Simulation summary

[PBE] Sb3AlP4 (space group P-4m2), on the lattice of In3AlP4: calculated energy gap = 0.00 eV
[HSE06+D3] vanadium(V) oxyfluoride (space group Imm2): calculated direct band gap = 5.22 eV, theoretical density = 3.04 g/cm3; vs experimental value: VOF3 (phase not stated): density 2.459 g/cm³ (293 K, pycnometry)
[PBEsol] Y4As3P (space group Pm-3m): bulk elastic modulus = 85 GPa
[r2SCAN+U] tetragonal Ca3Mn2O7: maximum on-site magnetic moment = 2.47 μ_B, volume magnetization μ0M = 0.00 T, min(E_non-FM) − EFM = -70 meV per magnetic atom
[r2SCAN+U] Y2NiFeO6 (space group P2_1/c): V/N = 11.0 Å^3/atom
[PET-OMAD-S (machine-learned potential)] β-strontium cyanamide, +1.6% (0001) biaxial strain: V/N = 17.2 Å^3/atom; vs experimental value: unstrained SrCN2 (R-3m): volume 17.12 Å³/atom (293 K, diffraction)
[r2SCANh] BaSrTiTcO6 (space group F-43m): theoretical density = 6.21 g/cm3
[LDA] TiTaMoAl5 (space group P4/mmm) (remark: doubtful: it includes the strain energy of another functional's geometry): formation energy = -0.26 eV atom⁻¹
[PBE+D3] antimony(III) oxyfluoride (space group P2_1/c): calculated energy gap = 3.38 eV
[PBE] BaCo2N2 (space group I4/mcm): V/N = 16.8 Å^3/atom
[optB88-vdW] HfSTe (space group P3m1): lowest zone-center optical phonon frequency (negative if imaginary) = 76.87 cm-1
[r2SCAN] Li2FeInO4 (space group Pm): magnetic moment per atom = 0.00 μ_B/atom